Experimental results

composition	cell volume V (experimental) [Å³]
Lu2Ru2O7 (pyrochlore, Fd-3m, Z = 8)	1030
CsSi2BO6 (I41/acd, Z = 16, diffraction)	2190
Ca6Cd11Pt (Pnma, Z = 4, 293 K, diffraction)	1750
CaPtF6 (R-3, hexagonal axes, Z = 3, diffraction)	352
SrFe12O19 (M-type, P63/mmc, Z = 2)	692
Na2MgSiO4 (Pc, Z = 2, diffraction)	202
TaFe2 (hexagonal, P63/mmc, 12 atoms per cell)	157
TaGe2 (P6222, 9 atoms per cell, diffraction)	163
YSi2Ni2 (I4/mmm, 10 atoms per cell, diffraction)	150
Ca10(PO4)6O (oxyapatite, P-6, 41 atoms per cell)	530
Mg(FeGe)6 (P6/mmm, Z = 1)	179
Cu9S5 (digenite, R-3m, hexagonal axes, Z = 3)	639
Cr23C6 (Fm-3m, Z = 4)	1190
Cr2As (Cu2Sb type, P4/nmm, 6 atoms per cell, X-ray diffraction)	83
Al2HgS4 (I-42m, 14 atoms per cell)	309
C8H10FeO12 (P-1, Z = 1, 298 K, diffraction)	295
ErC3O5N9H8 (Fmm2, 104 atoms per cell, 296 K, diffraction)	1060
VSe2 (CdI2 type, P-3m1, Z = 1)	59
Ni3S2 (R32, hexagonal axes, 15 atoms per cell, X-ray powder diffraction with internal standard)	204
DyInCo4 (F-43m, 24 atoms per cell, 300 K, powder X-ray diffraction)	356
SrFe12O19 (magnetoplumbite, P63/mmc, 64 atoms per cell)	689
Sr (fcc, Fm-3m, 4 atoms per cell, 298 K)	225
C7H14BrNO (P-1, Z = 2, 293 K, diffraction)	472
LuPdBi (half-Heusler (MgAgAs type), F-43m, 12 atoms per cell, single crystal, X-ray diffraction)	284